Computed values

When Rb2K2HgP2 (R-3m) is calculated with PBEsol+D3, the atomic volume is 35.5 Å³/atom. When Heusler Cu2NiSn is calculated with PBE+D3, the atomic volume is 13.4 Å³/atom. Experiment gives it a volume of 13.26 Å³/atom (diffraction).